| composition | volume of the conventional unit cell, measured |
|---|---|
| K3NbAs2O9 (Pnma, 60 atoms per cell, diffraction) | 957.8 Å³, or 15.96 Å³ per atom |
| Cu3AsS4 (Pmn21, 16 atoms per cell, diffraction) | 296.6 Å³, or 18.54 Å³ per atom |
| BaZnAsF (P4/nmm, 8 atoms per cell, powder XRD) | 171.2 Å³, or 21.40 Å³ per atom |
| C7H3KN2O6 (C2/c, 76 atoms per cell, 298 K, diffraction) | 928.1 Å³, or 12.21 Å³ per atom |
| NbGe2 (hexagonal, P6222, 9 atoms per cell) | 144.2 Å³, or 16.03 Å³ per atom |
| H9C6Cl3O (P21/c, 76 atoms per cell, 178 K, diffraction) | 933.9 Å³, or 12.29 Å³ per atom |
| H7C5SN3O (P-1, 34 atoms per cell, 293 K, diffraction) | 351.7 Å³, or 10.35 Å³ per atom |
| V3Si (Cr3Si type, Pm-3n, Z = 2, annealed) | 105.6 Å³, or 13.19 Å³ per atom |